- Mg4NiGa3 (Pmm2): r²SCAN energy above the hull (EAH) 78 meV per atom, E_coh 2.67 eV per atom, electronic density of states at the Fermi level N(E_F) 0.31 per eV per atom, band value of the electronic specific heat coefficient 5.92 mJ/(mol K²), mass density 4.28 g cm⁻³
- tetragonal SrZnAsF (P4/nmm, No. 129): GGA-PBEsol orientation-averaged linear thermal expansion coefficient α_L(300 K) 16.64 ppm/°C, thermodynamic Grüneisen parameter γ_th at room temperature 1.408, C_p(300 K) 96.00 J/(mol K), S(298.15 K) 136.60 J/(mol K)
- tetragonal Ba-Pt-Zn-Sn compound Ba₂Pt₄Zn₃Sn (P4̄m2, No. 115): r²SCAN energy above the hull (EAH) 75 meV per atom, E_coh 4.16 eV per atom, electronic density of states at the Fermi level N(E_F) 0.43 per eV per atom, band value of the electronic specific heat coefficient 10.1 mJ/(mol K²), mass density 10.56 g cm⁻³, formation enthalpy with spin-orbit coupling -0.684 eV per atom
- cubic Ta-Co-Ru-Al compound Ta₄Co₇RuAl₄ (P4̄3m, No. 215): PBEsol+DMFT electronic specific heat coefficient 62.11 mJ/(mol K²)
- monoclinic La-Ru-Sn compound La₂Ru₂Sn (C2/c, No. 15): r²SCAN energy above the hull (EAH) 34 meV per atom, E_coh 5.22 eV per atom, electronic density of states at the Fermi level N(E_F) 0.34 per eV per atom, band value of the electronic specific heat coefficient 4.05 mJ/(mol K²), mass density 8.37 g cm⁻³, formation enthalpy with spin-orbit coupling -0.482 eV per atom
- rock salt CaSe (Fm3̄m, No. 225): GGA-PBEsol orientation-averaged linear thermal expansion coefficient α_L(300 K) 14.64 ppm/°C, thermodynamic Grüneisen parameter γ_th at room temperature 1.467, C_p(300 K) 48.48 J/(mol K), S(298.15 K) 69.68 J/(mol K) [lab value: heat capacity 48.1 J/(mol K) (B1, 298.15 K), standard entropy 67 J/(mol K) (B1, 298.15 K)]
- hexagonal barium copper antimonide BaCuSb (P6̄m2, No. 187): GGA-PBEsol S(298.15 K) 132.33 J/(mol K)
- orthorhombic vanadium chromium phosphide V₅Cr₅P₆ (Amm2, No. 38): r²SCAN energy above the hull (EAH) 94 meV per atom, E_coh 4.41 eV per atom, electronic density of states at the Fermi level N(E_F) 0.63 per eV per atom, band value of the electronic specific heat coefficient 23.7 mJ/(mol K²), mass density 6.05 g cm⁻³
- Fe3Pt (I4/mmm): r²SCAN energy above the hull (EAH) 49 meV per atom, E_coh 5.08 eV per atom, electronic density of states at the Fermi level N(E_F) 0.51 per eV per atom, band value of the electronic specific heat coefficient 4.84 mJ/(mol K²), mass density 11.47 g cm⁻³, formation enthalpy with spin-orbit coupling -0.155 eV per atom
- monoclinic Gd₂MoO₆: r²SCAN vibrational contribution to the entropy at 50 K 14.4 J/(mol K), vibrational contribution to the entropy at 100 K 53.1 J/(mol K), vibrational contribution to the entropy at 200 K 129.6 J/(mol K), vibrational contribution to the entropy at 298 K 192.6 J/(mol K), vibrational contribution to the entropy at 600 K 328.5 J/(mol K), vibrational contribution to the entropy at 1000 K 437.4 J/(mol K)
- orthorhombic Fe-Pd-Pt compound Fe₂Pd₃Pt₃ (Pmmm, No. 47): r²SCAN energy above the hull (EAH) 5 meV per atom, E_coh 5.07 eV per atom, electronic density of states at the Fermi level N(E_F) 0.62 per eV per atom, band value of the electronic specific heat coefficient 11.76 mJ/(mol K²), mass density 14.51 g cm⁻³, formation enthalpy with spin-orbit coupling -0.223 eV per atom
- trigonal lead tin sulfide Pb₂SnS₃ (P3̄m1, No. 164): GGA-PBEsol S(298.15 K) 263.58 J/(mol K)
- hexagonal titanium lead carbide Ti₃PbC₂ (P6₃/mmc, No. 194): PBEsol+DMFT at 600 K with a fixed double counting magnetic-ion character at the poorer band edge in DMFT, set to 0 if gapless or if a wide band determines the gap 0.00 %, electronic heat capacity coefficient by DMFT 5.64 mJ/(mol K²)
- C49 TiSi₂ (Cmcm, No. 63): PBEsol+DMFT electronic specific heat coefficient 1.806 mJ/(mol K²) [lab value: TiSi2 (Fddd): Sommerfeld coefficient 3.36 mJ/(mol K²) (from 1.6 to 22 K, from the heat capacity, on a single crystal)]
- hexagonal Y-Ru-Al-Sn compound YRu₃AlSn (P6/mmm, No. 191): PBEsol+DMFT electronic specific heat coefficient 22.248 mJ/(mol K²)
- tetragonal Y-Sn compound Y₁₁Sn₁₀ (I4/mmm, No. 139): r²SCAN energy above the hull (EAH) 5 meV per atom, E_coh 4.58 eV per atom, electronic density of states at the Fermi level N(E_F) 0.59 per eV per atom, band value of the electronic specific heat coefficient 29.4 mJ/(mol K²), mass density 6.21 g cm⁻³, formation enthalpy with spin-orbit coupling -0.866 eV per atom